We ran DFT (r2SCAN) on NdPd2Si2 (I4/mmm) and found that its phonon entropy at 50 K is 16.5 J/(mol K), its phonon entropy at 100 K is 54.5 J/(mol K), its phonon entropy at 200 K is 118.0 J/(mol K), its phonon entropy at 298 K is 162.5 J/(mol K), its phonon entropy at 600 K is 245.5 J/(mol K) and its phonon entropy at 1000 K is 308.5 J/(mol K).
We ran DFT (r2SCAN) on Nb3AsP6O24 (R3) and found that its phonon entropy at 50 K is 54 J/(mol K), its phonon entropy at 100 K is 160 J/(mol K), its phonon entropy at 200 K is 384 J/(mol K), its phonon entropy at 298 K is 581 J/(mol K), its phonon entropy at 600 K is 1034 J/(mol K) and its phonon entropy at 1000 K is 1428 J/(mol K).
When ZnBe3Se4 (P-43m) is calculated with DFT (r2SCAN), the phonon entropy at 50 K is 16.0 J/(mol K), the phonon entropy at 100 K is 58.4 J/(mol K), the phonon entropy at 200 K is 138.4 J/(mol K), the phonon entropy at 298 K is 200.8 J/(mol K), the phonon entropy at 600 K is 327.2 J/(mol K) and the phonon entropy at 1000 K is 426.4 J/(mol K).
When Ba4Hf3O10 (I4/mmm) is calculated with DFT (r2SCAN), the phonon entropy at 50 K is 42 J/(mol K), the phonon entropy at 100 K is 143 J/(mol K), the phonon entropy at 200 K is 320 J/(mol K), the phonon entropy at 298 K is 452 J/(mol K), the phonon entropy at 600 K is 722 J/(mol K) and the phonon entropy at 1000 K is 932 J/(mol K).
When Co2MnSn (Fm-3m) is calculated with DFT (r2SCAN), the phonon entropy at 50 K is 6.0 J/(mol K), the phonon entropy at 100 K is 29.6 J/(mol K), the phonon entropy at 200 K is 78.8 J/(mol K), the phonon entropy at 298 K is 114.0 J/(mol K), the phonon entropy at 600 K is 180.8 J/(mol K) and the phonon entropy at 1000 K is 231.2 J/(mol K).
We ran DFT (r2SCAN) on Sr5Ga2N4 (Cmce) and found that its phonon entropy at 50 K is 36 J/(mol K), its phonon entropy at 100 K is 113 J/(mol K), its phonon entropy at 200 K is 240 J/(mol K), its phonon entropy at 298 K is 332 J/(mol K), its phonon entropy at 600 K is 513 J/(mol K) and its phonon entropy at 1000 K is 650 J/(mol K).
We ran DFT (r2SCAN) on La2OSe2 (P21/c) and found that its phonon entropy at 50 K is 21.5 J/(mol K), its phonon entropy at 100 K is 65.5 J/(mol K), its phonon entropy at 200 K is 133.0 J/(mol K), its phonon entropy at 298 K is 178.5 J/(mol K), its phonon entropy at 600 K is 262.5 J/(mol K) and its phonon entropy at 1000 K is 325.5 J/(mol K).
We ran DFT (r2SCAN) on ScPtSi (Pnma) and found that its phonon entropy at 50 K is 8.4 J/(mol K), its phonon entropy at 100 K is 28.5 J/(mol K), its phonon entropy at 200 K is 64.5 J/(mol K), its phonon entropy at 298 K is 90.6 J/(mol K), its phonon entropy at 600 K is 140.4 J/(mol K) and its phonon entropy at 1000 K is 177.9 J/(mol K).
We ran r2SCAN+rVV10 on NiPdS4 (C2/c) and found that its phonon entropy at 50 K is 16.2 J/(mol K), its phonon entropy at 100 K is 48.6 J/(mol K), its phonon entropy at 200 K is 111.6 J/(mol K), its phonon entropy at 298 K is 160.2 J/(mol K), its phonon entropy at 600 K is 256.8 J/(mol K) and its phonon entropy at 1000 K is 331.8 J/(mol K).
When B1 gallium nitride (GaN) is calculated with DFT (r2SCAN), the phonon entropy at 50 K is 1.2 J/(mol K), the phonon entropy at 100 K is 7.8 J/(mol K), the phonon entropy at 200 K is 24.4 J/(mol K), the phonon entropy at 298 K is 38.8 J/(mol K), the phonon entropy at 600 K is 69.4 J/(mol K) and the phonon entropy at 1000 K is 93.8 J/(mol K). As measured, GaN (P63mc) has a standard entropy of 36.5 J/(mol K) (powder, 298 K, heat-capacity calorimetry).
We ran DFT (r2SCAN) on Ni8GeSi7 (P-1) and found that its phonon entropy at 50 K is 14 J/(mol K), its phonon entropy at 100 K is 83 J/(mol K), its phonon entropy at 200 K is 246 J/(mol K), its phonon entropy at 298 K is 378 J/(mol K), its phonon entropy at 600 K is 637 J/(mol K) and its phonon entropy at 1000 K is 837 J/(mol K).
We ran r2SCAN+U on La5Mo4O16 (P1) and found that its phonon entropy at 50 K is 48 J/(mol K), its phonon entropy at 100 K is 152 J/(mol K), its phonon entropy at 200 K is 370 J/(mol K), its phonon entropy at 298 K is 550 J/(mol K), its phonon entropy at 600 K is 932 J/(mol K) and its phonon entropy at 1000 K is 1240 J/(mol K).